BaCuN in C2/c by r²SCAN => unit-cell edge length a 14.40 Å, lattice parameter b 5.571 Å, c lattice constant 9.500 Å, mass density 5.763 g cm⁻³, ⟨dNN⟩ 2.168 Å, conventional unit cell angle β 102.9 deg; vs experiment: a = 14.462, b = 5.57, c = 9.478 Å (on the paper's own axes)
Cs₂HI in P4/mbm, no. 127, +1% biaxial strain in the (001) plane by r²SCAN => unit-cell edge length a 8.980 Å, c lattice constant 4.346 Å, mass density 3.731 g cm⁻³, ⟨dNN⟩ 3.318 Å, shortest H nearest-neighbour distance 3.102 Å, longest H–neighbour distance in the first coordination sphere 3.102 Å